Crystal	Symmetry	Functional	Remark	Volume [Å³ per atom]	measured
Pd14AgAl	Amm2	r2SCAN	-	15.0	-
Ti$_2$NiGe$_2$	C2/m	r2SCAN	-	14.8	-
Bi2Cd2O7	Fd-3m	r2SCAN	-	13.9	-
Sc3AsS	Pnma	r2SCAN	-	19.2	-
MoRhPt	I4mm	PBEsol	-	14.5	-
SrPdAgSb2	I-4m2	r2SCAN+rVV10	-	24.5	-
HfZr2B6	P6/mmm	r2SCAN	-	10.2	-
Zr$_3$In	Pm-3n	LDA	-	20.9	Zr3In (Pm-3m): volume 22.18 Å³/atom (diffraction)
Hf2CoNi	P4/mmm	r2SCAN	-	15.9	-
cubic calcium metagermanate perovskite	-	HSE06	-	10.4	CaGeO3 (Pnma): volume 10.32 Å³/atom (diffraction)
ScNiCr2O6	R3	PBEsol	not the ground state	9.8	-
hexavanadium tridecaoxide	Fmmm	r2SCAN	-	11.3	V6O13 (Pc): volume 11.52 Å³/atom (95 K, diffraction)
Pb$_3$Bi(PO$_4$)$_3$	Cc	BLYP	-	16.3	-
luzonite-type In$_{0.25}$Ga$_{0.75}$P	P-43m	SG4	-	21.2	-
cadmium tin phosphide chalcopyrite	-	revPBE+D3	-	24.8	-
Ti$_4$PtIn	C2/m	r2SCAN	-	17.1	-